DFT (r2SCAN) gives BaCa2 [I4/mmm, #139] an atomic volume of 50.7 Å³/atom.
BEEF-vdW gives SeAsPO6F2 [P3] an atomic volume of 14.5 Å³/atom.
HSE06+D3 gives AlSbTeZn [R3m, #160] an atomic volume of 27.9 Å³/atom.
DFT (r2SCAN) gives Fe3Rh12Zn [P4/mmm, #123] an atomic volume of 13.5 Å³/atom.
DFT-PBEsol predicts that SrHg2Ga2 [I4/mmm] has an atomic volume of 23.5 Å³/atom.
hybrid DFT (HSE06) predicts that Lu2O3 [R-3c] (no spin) has an atomic volume of 13.7 Å³/atom. When Lu2O3 (I213) is measured, the volume is 14.02 Å³/atom (diffraction).
DFT (r2SCAN) gives Au15Sb2Sr2 [R-3m, #166] an atomic volume of 20.7 Å³/atom.
DFT (r2SCAN) predicts that CuF12K4Zn3 [Im-3m, #229] has an atomic volume of 13.2 Å³/atom.